First-principles data

hybrid DFT (HSE06) gives a neutral Cl vacancy in CuIn2Se3Cl (P1) (35-atom cell) a calculated maximum gap around the Fermi energy of 1.485 eV, a calculated E_LUMO − E_HOMO of 0.283 eV, a total spin moment per cell of 1 μ_B and a maximum spin magnetic moment on a single atom of 0.288 μ_B.
DFT (PBEsol) predicts that Ca3Mn2O7 (Cmc21) (remark: not the ground state) has a calculated maximum gap around the Fermi energy of 0.605 eV and a calculated E_LUMO − E_HOMO of 0.605 eV. In experiments on it, the band gap is 1.29 eV (polycrystal, 295 K, diffuse reflectance).